Computed values

* Ag3ReBr2Cl6 (space group C2/m): r2SCAN+rVV10 Bader partial charge averaged over Ag sites 0.63 e, Bader partial charge averaged over Re sites 1.86 e, Bader partial charge averaged over Br sites -0.40 e, Bader partial charge averaged over Cl sites -0.49 e
* Mn3Ir (space group P63/mmc), (0001) surface, ending in Mn3Ir over Mn3Ir: r2SCAN meta-GGA out-of-plane displacement of outer iridium atoms (positive away from the slab centre) -0.12 Å
* GaAlPAs (space group Pmm2), +2.25% biaxial strain in the (100) plane, other dimensions held: SevenNet-l3i5+D3(BJ) (machine-learned potential) energy relative to the unstrained structure 11.98 meV/atom, mean in-plane stress σ∥ (positive = tensile) 3.795 GPa
* beta-Ti3Au (space group Pm-3n): r2SCAN0 m_spin(Ti) 0.51 μ_B
* chalcopyrite silver aluminium selenide, Te_{Se} defect, 1 in 16: DFT-LDA (remark: doubtful: it includes the strain energy of another functional's geometry) substitutional energy 0.68 eV
* InGaZrSn4O13 (space group C2/m): HSE06 hybrid DFT mean atomic volume 12.5 A^3/atom
* amorphous TiO2, interstitial O, mean over sites, Fermi level at the valence band's top, against O2 molecules: r2SCAN meta-GGA (remark: the same calculation in HSE06 failed its lab check; a learned potential made the glass) ΔEf (charge state +1) 0.02 eV, ΔEf (charge state 0) 0.96 eV, ΔEf (charge state -1) 2.72 eV, ΔEf (charge state -2) 3.75 eV
* MgO (space group P63/mmc), at 300 K: r2SCAN meta-GGA phonon frequency below which 50% of the heat is carried for a grain size of 100 nm 255 1/cm, phonon frequency below which 90% of the heat is carried for a grain size of 100 nm 402 1/cm
* tolovkite (IrSbS): r2SCAN meta-GGA mean atomic volume 18.7 A^3/atom; vs experiment: IrSbS (Pca21): volume 18.23 Å³/atom (diffraction)
* SrCaFeSnO6 (space group F-43m): r2SCAN+U Fe 3d electron count per atom (filled states) 5.6, EF-referenced center of mass of the occupied Fe 3d partial DOS -6.04 eV, Sn 5s electron count per atom (filled states) 0.5, EF-referenced center of mass of the occupied Sn 5s partial DOS -7.41 eV, Sn 5p electron count per atom (filled states) 0.9, EF-referenced center of mass of the occupied Sn 5p partial DOS -4.59 eV
* MgLuCu2 (space group Cmcm): MACE-MPA-0 (machine-learned potential) formation energy from the elements -0.17 eV atom⁻¹
* MgVCrCuZnSn (space group P4/mmm): r2SCAN meta-GGA largest local moment 2.28 μ_B, magnetisation μ0M 0.00 T, absolute spin polarisation at the Fermi level 0.00 %
* Cu2SiSe3 (space group Cc): N12-SX calculated Eg^dir 1.455 eV
* amorphous HfO2-SiO2-La2O3 (34.8 mol% SiO2 and 8.7 mol% La2O3, balance HfO2): r2SCAN+rVV10 (remark: a learned potential made the glass) glass-limit thermal conductivity at room temperature from Cahill's formula 0.85 W m-1 K-1, high-temperature limit of the Cahill-Pohl minimum thermal conductivity 0.93 W m-1 K-1, P-wave velocity VP 4.54 km/s, shear-wave velocity VS 2.43 km/s
* Hf2NbRh (space group P4/mmm): r2SCAN meta-GGA Hf 5d electron count per atom (filled states) 2.9, EF-referenced center of mass of the occupied Hf 5d partial DOS -2.04 eV, Nb 4d electron count per atom (filled states) 4.5, EF-referenced center of mass of the occupied Nb 4d partial DOS -1.50 eV, Rh 4d electron count per atom (filled states) 8.2, EF-referenced center of mass of the occupied Rh 4d partial DOS -2.97 eV
* CsLiZrF6 (space group P312), +3% biaxial strain in the (0001) plane: revTPSS harmonic average of the effective mass of holes over crystal directions 3.100 mₑ